Simulation summary

phenakite-type BeLi2F4 | DFT-PBE | a 13.487 Å | c-axis lattice parameter 9.008 Å; vs experimental value: a = 13.281, c = 8.888 Å (X-ray diffraction)
trigonal PtZrSe2Te2 (P3m1, trigonal) | r2SCAN+rVV10 | a 3.872 Å | c-axis lattice parameter 11.94 Å | calculated density 7.493 g/cm³ | mean NN distance 2.680 Å
monoclinic PbNiNa2O4 (P2/m, monoclinic), F_{O} defect (next to 3 Na, 2 Ni and 1 Pb), 12.5% F-doped | DFT-r2SCAN | a 5.500 Å | b-axis lattice constant 3.291 Å | c-axis lattice parameter 5.731 Å | mean dopant-site bond length (CN = 6) 2.375 Å | ΔV/V (per-atom volumes) 3.638 %
cubic Bi3Rh4Nb4Sb (P-43m, cubic) | DFT-r2SCAN | a 6.284 Å | calculated density 10.25 g/cm³ | mean NN distance 2.685 Å